At the r2SCAN level, Ba2CuWO6 [C2/c] shows a degree of spin polarisation of a current flowing in the best direction of 0.0 %, a largest altermagnetic band splitting of 0.00 eV, an avg. altermagnetic splitting ΔE_avg of 0.000 eV and a stabilization energy of the best altermagnetic state over the best non-altermagnetic state of -0.5 meV per magnetic atom.
At the r²SCAN+U+rVV10 level, MnMo2Cl12 [R-3, rhombohedral] shows an atomic volume of 23.6 Å³ per atom.
At the r²SCAN+U+rVV10 level, CsCrBrCl2 [P4/mbm, tetragonal] shows a volumetric mass density of 4.06 g cm⁻³ and a decomposition energy (negative if stable) of 20 meV/atom.
At the BLYP level, SrZrN2 [R-3m, rhombohedral] (-2.4% biaxial strain parallel to (0001), zero out-of-plane strain) shows a lowest zone-center optical phonon frequency (negative if imaginary) of 82.79 cm-1.
At the PET-OMAD-S (machine-learned potential) level, B1 HfC (ε = +3% along [001], all other strain components zero) shows a lowest zone-center optical phonon frequency (negative if imaginary) of 294.2 cm-1.
According to r2SCAN, Cs2ScTaTe6 [Fm-3m] has a volumetric mass density of 5.82 g cm⁻³, a cohesive energy E_c of 3.49 eV per atom and a density of states at the Fermi level of 0.50 per eV per atom.
According to PBEsol with the coupling to phonons, LiScRhGe [F-43m] has a Sommerfeld constant γ of 9.96 mJ/(mol K²).
At the PBEsol level, SrPb3F8 [Pm-3m] shows a volumetric mass density of 7.099 g cm⁻³, a mean nearest-neighbour distance of 2.519 Å, a lattice parameter a of 5.862 Å, an average distance from Pb to its 8 nearest neighbors of 2.548 Å and an average distance from Sr to its 8 nearest neighbors of 2.510 Å.
At the isotropic Eliashberg theory in PBEsol level, PdBiPo [P213] shows a superconducting critical temperature T_c from the isotropic Eliashberg equations of 0.2 K.
According to r2SCAN, MgPtAs [F-43m, cubic] has a volumetric mass density of 8.78 g cm⁻³, a decomposition energy (negative if stable) of 95 meV/atom, a cohesive energy E_c of 4.09 eV per atom and a density of states at the Fermi level of 0.42 per eV per atom.
According to PBEsol, Sr2CuO3 [Immm, orthorhombic] has a calculated band gap of 0.00 eV. When it is measured, the optical gap is 1.5 eV (roughly, the absorption edge, at an unstated temperature).
At the r2SCAN level, KW2O6 [Fm-3m, cubic] shows a volumetric mass density of 7.27 g cm⁻³, a decomposition energy (negative if stable) of 34 meV/atom, a cohesive energy E_c of 6.10 eV per atom and a density of states at the Fermi level of 0.15 per eV per atom.
At the r²SCAN+D4 level, GeH3Br [Cmc2_1, orthorhombic] shows a volumetric mass density of 2.93 g cm⁻³ and a decomposition energy (negative if stable) of 47 meV/atom.
At the r2SCAN level, W (ε_biax = -2% in the (111) plane) shows a ρ_0λ within the basal plane of 8.599 10⁻¹⁶ Ω m², a ρ_0 × λ (∥ c) of 8.334 10⁻¹⁶ Ω m², a strain energy E_s of 21.68 meV/atom and a mean biaxial stress (tension positive) of -11.36 GPa.
According to r²SCAN+rVV10, Mg(ClO2)2 [P-1] has an atomic volume of 13.4 Å³ per atom.
At the PBEsol level, SrNiSb [P-6m2] (compare: mixture) shows a DFT energy gap at the PBEsol level of 0.00 eV.